Formula, Symmetry, Theory, Bulk elastic modulus [GPa], lab value
Au4GeP10, R3m, r2SCAN meta-GGA, 92, -
ordered Ga0.75Al0.25N, "Pmn21, No. 31", r2SCAN meta-GGA, 201, -
alpha-Sn, "Fd-3m, No. 227", r2SCAN meta-GGA, 43, bulk modulus 42.6 GPa (α (diamond cubic))
BiNiSe, "P213, No. 198", r2SCAN meta-GGA, 90, -
C7H11KO9S, "P-1, No. 2", r²SCAN+rVV10, 20, -
Al4TiO8, "C2/m, No. 12", DFT (PBEsol), 176, -
ordered YTe0.5Se0.5, "R3m, No. 160", r²SCAN+rVV10, 76, -
Ba2RuIrGa6, "Fm-3m, No. 225", r2SCAN meta-GGA, 84, -
Tl2Mg3Te4, "P-3m1, No. 164", r²SCAN+rVV10, 32, -
Nb2VC2, C2/m, r2SCAN meta-GGA, 239, -
KCdSbBrF5, "P1, No. 1", DFT (PBEsol), 15, -
AuIrO2, "P63/mmc, No. 194", SevenNet-l3i5 (machine-learned potential), 199, -
Co2O(AsO4), C2/c, r²SCAN+U, 126, -
MgTi2O5, "C2/c, No. 15", r2SCAN meta-GGA, 177, "MgTi2O5 (alloy, Cmcm): bulk modulus 158 GPa (high-pressure single-crystal X-ray diffraction)"
ordered AlSb0.5P0.5, "I-42d, No. 122", r²SCAN+rVV10, 72, -
LaY3, "Cmmm, No. 65", r2SCAN meta-GGA, 29, -